Values from experiment

Researchers measured C4H6Cl2N2OV (P-1, 32 atoms per cell, 120 K, diffraction) and found that its unit cell volume is 440.3 Å³, or 13.76 Å³ per atom.